Calculated properties

Ba₃Ir₂Ga (11-20) (space group P6₃/mmc, no. 194) was studied in r²SCAN, where its surface energy equals 0.67 J/m2.

ordered Mg₀.₅Zn₀.₅O (space group C2/m, no. 12) (on the lattice of MgMnO2) was studied in r2SCAN+rVV10, where its mean electron mass equals 0.28 m_e.

hcp Hf (space group P63/mmc) was studied in r²SCAN (remark: doubtful), where its mean Fermi velocity equals 4.256 10⁵ m/s.

Cr3Si-type Nb₃Sb was studied in GGA-PBE, where its volume equals 18.5 Å³/atom. In experiments on Nb3Sb (Pm-3n), the volume is 18.24 Å³/atom (diffraction).